First-principles data

According to DFT (r2SCAN), L12 Sc₃In has a site-resolved magnetic moment (Sc) of 0.48 μ_B and a site-resolved magnetic moment (In) of -0.07 μ_B. Experiment gives Sc3In (P63/mmc) an ordered moment of 0.066 μB (for Sc, magnetisation).
At the vdW-DF-C09 level, IrAsS [Pmn2₁] shows a hole conductivity effective mass (directional harmonic mean) of 0.445 m_e.
According to r²SCAN+rVV10 with HSE06 band edges, a Ba interstitial (Baᵢ) in Ba₂OTe [P4/nmm] (in the growth that favours it most) has an E_f(q = 0, E_F = E_VBM) of 2.89 eV, an E_f(q = -1, E_F = E_VBM) of 5.75 eV and an E_f(q = -2, E_F = E_VBM) of 8.97 eV.
At the DFT-PBEsol level, zinc-blende MnN [F-43m] shows a formation enthalpy of -0.41 eV atom⁻¹.
According to DFT (r2SCAN), Cu3ZrSe4 [P-43m] has a CIE L* of 50, an a* coordinate in CIELAB color space of 0.00, a CIELAB b* (+ yellow, − blue) of -14 and a CIE 1976 a,b chroma of 14.
According to DFT (r2SCAN), Ti₅Zn₃ [P4/mmm] has a net magnetization of 0.09 μ_B/atom.
At the r²SCAN+rVV10 level, amorphous GeSbSe (atomic ratio Ge:Sb:Se = 19:27:54) (remark: a learned potential made the glass) shows a high-frequency dielectric constant ε_∞ of 11.2 and a static dielectric constant (electronic + ionic) of 25.2.
At the DFT (r2SCAN) level, ScMg₂SnC [P4/mmm] shows a Re ε_r at 633 nm wavelength of -2.6 and an imaginary part of the dielectric function at 633 nm of 9.9.
At the r²SCAN with HSE06 band edges level, Li incorporated on the Cd sublattice (LiCd) in Ag₂CdSiSe₂S₂ [C2] (in the growth that favours it most) shows a ΔH_f (E_F = E_VBM + E_g/2) of 0.11 eV.
At the r²SCAN, against HSE06's band edges level, Li incorporated on the Cd sublattice (LiCd) in Cd₅OS₄ [I-4m2] shows an E_C − E_D of 0.85 eV, a defect acceptor level above the valence band edge of 0.89 eV, a deepest defect level measured from the nearest band edge of 0.85 eV, a defect emission peak energy of 0.37 eV and a classical barrier for nonradiative carrier capture of 0.05 eV.
According to r²SCAN+rVV10, a NaBC₆H₃F₅(100) slab [P2₁] (outermost layer HF, subsurface F) has an outward relaxation of surface F atoms relative to the slab center of -0.03 Å and an outward relaxation of surface H atoms relative to the slab center of -0.05 Å.
At the DFT (r2SCAN) level, TaPd₁₂Cu₆ [R-3] shows a mean atomic volume of 14.0 A^3/atom.
At the hybrid DFT (HSE06) level, Er2Zn(SO4)2(TeO3)2 [P-1] (remark: 4f levels left out) shows a calculated energy gap of 5.83 eV.
According to r²SCAN+rVV10 with HSE06 band edges, Sb on Ge's site in Ba2GeTe2Se2 [P21/m] has an E_ZPL (hole capture, initial charge -1) of 0.80 eV, a lattice relaxation energy for hole capture by the -1 charge state of 0.30 eV, an average phonon energy for hole capture in charge state -1 of 14 meV, a lower limit of the Huang-Rhys parameter for hole capture at q = -1 of 21.0, a classical hole capture barrier (q = -1) of 0.21 eV and a photoluminescence peak energy for radiative recombination of a valence-band hole with the defect in charge state -1 of 0.51 eV.
According to DFT (r2SCAN), GdNi₅ [P6/mmm] has a hyperbolic spectral bandwidth Δ(ħω) of 0.00 eV and a mean ε2 over 800–2500 nm (interband only, no Drude term) of 42.
According to PBEsol-1/2, Cs₂Sb [Pnma] (on the r2SCAN+rVV10 structure) has a calculated E_g (direct) of 0.68 eV.